DFT results

Task: estimate the DFT (r2SCAN) result for V5OsSi2 (P-4m2).
Answer: lowest optical vibration 175 cm⁻¹, highest vibration at Γ, without the longitudinal shift 394 cm⁻¹ and root-mean-square frequency of the vibrations 276 cm⁻¹

Q: What does hybrid DFT (HSE06) give for KNaNb2O6 (R3)?
A: The calculated least direct gap is 3.78 eV.

Task: estimate the DFT (r2SCAN) result for HfNb2B2C (Cmmm).
Answer: calculated band gap 0.00 eV

Q: What does DFT (PBE) give for SrAg2Bi2 (P4/nmm)?
A: The magnetic moment is 0.00 μB/atom.

Q: What does r²SCAN+U give for MnF4 (I4_1md)?
A: The density is 3.81 g/cm³.

Task: estimate the r²SCAN+rVV10 result for KCrTe3 (Cmcm).
Answer: volume 31.0 Å³/atom

Q: What does HSE06@PBE give for ordered Ga0.5Al0.5Sb (P-4m2) ((001) in-plane biaxial strain of +1.2%)?
A: The calculated band gap is 0.84 eV.

Task: estimate the PBE0@PBE result for a neutral Se vacancy (next to 2 Bi and 4 Sb) in a sheet of BiSb3Se2Te4 (20-atom cell).
Answer: electron affinity 3.70 eV

Task: estimate the r²SCAN+U result for ilmenite NiTiO3 (R-3).
Answer: volume 10.1 Å³/atom
In experiments on NiTiO3 (R-3), the volume is 10.08 Å³/atom (diffraction).

Q: What does Boltzmann equation in PET-MAD, on a structure that the potential relaxed and DFT didn't give for YPO4 (I-42m) (temperature: 600)?
A: The mean lattice thermal conductivity at 600 K by the Boltzmann equation in a learned potential is 6.01 W/(m K), the lattice thermal conductivity in its best direction at 600 K by the Boltzmann equation in a learned potential is 7.47 W/(m K), the lattice thermal conductivity in its worst direction at 600 K by the Boltzmann equation in a learned potential is 5.28 W/(m K), the ratio of the best direction's lattice thermal conductivity to the worst's at 600 K by the Boltzmann equation in a learned potential is 1.42, the mean lattice thermal conductivity with one isotope of each element at 600 K by the Boltzmann equation in a learned potential is 6.02 W/(m K) and the mean width of the phonons, as a share of their frequency, at 600 K by the Boltzmann equation in a learned potential is 2.4 %.

Task: estimate the PET-OMAD-S (machine-learned potential) result for CaCuO2 (P4/mmm) (at 20 GPa).
Answer: lowest optical phonon at the zone centre (negative if imaginary) 125.6 cm⁻¹

Task: estimate the hybrid DFT (HSE06) result for CsYO2 (P6_3/mmc).
Answer: calculated least direct gap 4.50 eV

Task: estimate the r²SCAN+rVV10 result for KNa2NiSi3 (Cmcm).
Answer: density 2.35 g/cm³, cohesive energy 3.33 eV/atom and states at Fermi level 0.176 per eV per atom

Task: estimate the HSE06+D3 result for UTeO6 (P2_1/c).
Answer: calculated band gap 3.36 eV

Task: estimate the r²SCAN+D4 result for YAu2Cl7 (P1).
Answer: calculated band gap 0.97 eV

Q: What does r²SCAN+rVV10 give for LiCu2I3 (P3m1)?
A: The magnetic moment is 0.00 μB/atom.

Q: What does PBE0 give for YTaO4 (P-4m2)?
A: The calculated smallest direct gap is 5.058 eV.
In experiments on YTaO4 (C2/c), the band gap is 5.0 eV (transmittance).

Task: estimate the DFT (r2SCAN) result for PrGaO3 (Pnma) (remark: without LO-TO splitting).
Answer: highest zone-center phonon 701 cm-1

Task: estimate the r²SCAN+rVV10 result for ordered In0.5Al0.5Te (I4cm).
Answer: density 5.39 g/cm³, cohesive energy 3.31 eV/atom and states at Fermi level 0.072 per eV per atom

Task: estimate the DFT (PBEsol) result for tetragonal TiH2.
Answer: lattice constant a 3.177 Å, lattice constant c 4.135 Å, density 3.968 g/cm³, mean distance to the nearest neighbour 1.895 Å, shortest distance from H to its first shell of neighbours 1.895 Å and longest distance from H to its first shell of neighbours 2.247 Å
Experiment gives TiH2 (I4/mmm) a = 4.44 Å (ε, face-centred tetragonal, face-centred tetragonal cell, cathodically formed hydride layer) and a density of 3.9 g/cm³ (tetragonal).

Task: estimate the DFT (r2SCAN) result for ThAu2Tl (Fm-3m).
Answer: calculated band gap 0.00 eV

Task: estimate the DFT (r2SCAN) result for CuSbF6 (R-3).
Answer: magnetic moment 0.00 μB/atom

Q: What does DFT (PBE) give for HfTiCN (P3m1)?
A: The volume is 11.5 Å³/atom.

Task: estimate the r²SCAN+U result for Mn2Mo3O11 (C2).
Answer: largest atomic moment 4.07 μB, magnetisation 0.00 T and lead of parallel spins over the best other order -4.4 meV per magnetic atom